compound; space group; system; theory; cell volume per atom [Å³/atom]; measured
CsCl-type CaPd; -; -; DFT (PBE); 22.2; -
orthorhombic Nb3O7Cl; Pnma, #62; -; DFT (r2SCAN); 14.9; volume 14.79 Å³/atom (293 K, diffraction)
orthorhombic Rb2LiAlSb2; Ibam, #72; -; DFT (PBE); 33.1; -
orthorhombic HfTiN; Pmn21, #31; -; DFT (PBEsol); 13.6; -
ilmenite-type TiSnO3; R-3, #148; -; DFT (r2SCAN); 16.1; -
hexagonal RbAuPo; P63/mmc, #194; -; DFT (r2SCAN); 36.3; -
trigonal Li5Ga; P-3m1, #164; -; DFT (PBE); 16.9; -
trigonal CaMg2As2; P-3m1, #164; -; PBEsol+D3(BJ); 22.0; volume 23.26 Å³/atom (diffraction)
tetragonal Cd2STe; P-4m2, #115; (001) plane strained biaxially by -0.75%; DFT (PBE); 31.2; -
breithauptite (nickel monoantimonide); P63/mmc, #194; -; DFT (LDA); 16.3; volume 17.22 Å³/atom (diffraction)
cubic Ca2BeH6; Fm-3m, #225; -; DFT (r2SCAN); 8.9; -
body-centered tetragonal indium metal; -; -; PET-OMat-S (machine-learned potential); 27.5; volume 26.02 Å³/atom (diffraction)
rhombohedral Ba2NiTaO6; R3m, #160; -; DFT (r2SCAN); 13.8; -
rhombohedral U4BN3; R-3m, #166; -; DFT (r2SCAN); 15.2; -
rock-salt boron nitride; -; -; DFT (PBEsol); 5.3; BN (F-43m): volume 5.91 Å³/atom (diffraction)
RbZn2Sb2; I4/mmm; -; DFT (r2SCAN); 29.0; -